Computed values

open-framework Si (Si24) [Cmcm, #63], under uniaxial strain of +1.6% in the [010] direction, other dimensions fixed / GFN1-xTB (tight binding) / computed smallest direct gap 0.588 eV [experiment: unstrained Si (Cmcm): smallest direct gap = 1.51 eV (single crystal, optical absorption)]
BiGaHf$_{2}$Ni$_{2}$ [P$\bar{4}$m2, #115], same cell size and shape as Hf$_{2}$Pt$_{2}$GaBi / GW (G₀W₀@HSE06) / computed smallest direct gap 0.559 eV
AsRhTi [F$\bar{4}$3m, #216], under uniaxial strain of +2% in the [111] direction, other dimensions fixed / B1WC / computed smallest direct gap 2.450 eV
GaIn$_{2}$N$_{3}$ [Cmc2$_{1}$, #36] / HSE06 / computed smallest direct gap 1.238 eV
S$_{4}$Se$_{2}$Sn$_{2}$Zr [Cm, #8], +0.75% isotropic strain within the (010) plane / HSE06+D3(BJ) / computed smallest direct gap 1.627 eV / energy relative to the unstrained cell 0.684 meV/atom / mean in-plane stress, positive in tension 0.609 GPa
H$_{2}$OSe [Pca2$_{1}$, #29], pressure: 4.5 GPa / rev-vdW-DF2 / computed smallest direct gap 1.787 eV
Kr [P63/mmc] / RS-DDH / computed smallest direct gap 11.89 eV [experiment: Kr (Fm-3m): band gap = 11.59 eV]
Ag$_{2}$CdGeSe$_{2}$Te$_{2}$ [Fmm2, #42], same cell size and shape as Ag$_{2}$CdSiSe$_{2}$Te$_{2}$ / HISS / computed smallest direct gap 0.779 eV
FrNbRb$_{2}$Te$_{4}$ [I$\bar{4}$2m, #121] / PBEsol / computed smallest direct gap 1.073 eV
Bi$_{2}$NaO$_{6}$Sc [R3, #146], +3% isotropic strain within the (0001) plane / LDA / computed smallest direct gap 0.642 eV
Se$_{2}$Sr$_{2}$Te [I4/mmm, #139], pressure: 2 GPa / M08-HX / computed smallest direct gap 4.509 eV
wurtz-stannite Ag$_{2}$CdS$_{4}$Si, +0.8% isotropic strain within the (010) plane / HSE06 / computed smallest direct gap 2.190 eV / energy relative to the unstrained cell 0.704 meV/atom / mean in-plane stress, positive in tension 0.630 GPa [experiment: unstrained Ag2CdS4Si (Pmn21): band gap = 2.56 eV (powder, diffuse reflectance)]